First-principles data

We ran r²SCAN on Sc3Ag2Zn7 (R-3m) and found that its ħω_p is 4.64 eV, its root-mean-square Fermi velocity is 4.70 ×10⁵ m/s, its ρλ is 11.6 ×10⁻¹⁶ Ω m², its ωp,min is 4.37 eV, its maximum plasma energy ħω_p is 4.76 eV and its figure of merit ρλ along the optimal transport axis is 10.7 ×10⁻¹⁶ Ω m².
When V6Fe7 (R-3m) is calculated with r²SCAN, the total magnetic moment per atom is 0.6 μ_B/atom.
We ran r2SCAN+U on RbV(SO4)2 (R-3, no. 148) (at 300 K) and found that its phonon thermal conductivity along the a axis is 2.9 W m⁻¹ K⁻¹, its lattice thermal conductivity along the b axis is 2.9 W m⁻¹ K⁻¹ and its κL along c is 0.97 W m⁻¹ K⁻¹.
When UPuN2 (R-3m, no. 166) is calculated with r²SCAN, the ħω_p is 2.29 eV, the root-mean-square Fermi velocity is 1.67 ×10⁵ m/s, the ρλ is 18.6 ×10⁻¹⁶ Ω m², the ωp,min is 2.13 eV, the maximum plasma energy ħω_p is 2.58 eV and the figure of merit ρλ along the optimal transport axis is 17.4 ×10⁻¹⁶ Ω m².
When Na2SO4 (Cmcm, no. 63) is calculated with AM05, the cell volume per atom is 13 Å^3/atom. Experiment gives it a volume of 12.57 Å³/atom (diffraction).
When CaIn2Bi (I-4m2, no. 119) is calculated with r2SCAN+rVV10, the closest Ca–In contact distance is 3.34 Å and the closest In–Bi contact distance is 3.34 Å.
When BaSrZn (I4mm, no. 107) is calculated with r²SCAN, the B0 is 16 GPa.
When C13H22O (P-1) is calculated with r2SCAN+rVV10, the cell volume per atom is 8 Å^3/atom.